Calculated properties

When Cu6Ta7 (R-3m, No. 166) (+1.5% equibiaxial strain in (0001)) is calculated with r²SCAN, the volume is 15.2 Å³ per atom. When CaNiSi2O6 (C2/c) is measured, the volume is 10.88 Å³/atom (diffraction). When CaNiSi2O6 (C2/c) is calculated with r²SCANh, the volume is 10.8 Å³ per atom. We ran r²SCAN+rVV10 on FrHgAs (P63/mmc) and found that its volume is 35.4 Å³ per atom. When AgAu4Ti (Pmmm, No. 47) is calculated with r²SCAN, the volume is 17.3 Å³ per atom. We ran r²SCAN+rVV10 on La6CAs2 (P21/c) and found that its volume is 28.8 Å³ per atom. When Al3C3Mo2Ti4 (C2/c, No. 15) is calculated with r²SCAN, the volume is 13.4 Å³ per atom. When MgSr5 (P4/mmm, No. 123) is calculated with r²SCAN, the volume is 50.2 Å³ per atom. When AuZn5 (P21/m, No. 11) is calculated with GGA-PBEsol, the volume is 14.6 Å³ per atom. We ran r²SCAN on Ba3Ge4Rh4 (I-43m, No. 217) and found that its volume is 22.2 Å³ per atom. We ran r²SCAN on Hf2Mg2Ti (I4/mmm, No. 139) and found that its volume is 21.2 Å³ per atom. When AlAs4Ga4Sb (R3m, No. 160) is calculated with r²SCAN, the volume is 24.0 Å³ per atom. We ran r²SCAN on B2CoFe5Sc2 (P4/mbm, No. 127) and found that its volume is 11.6 Å³ per atom.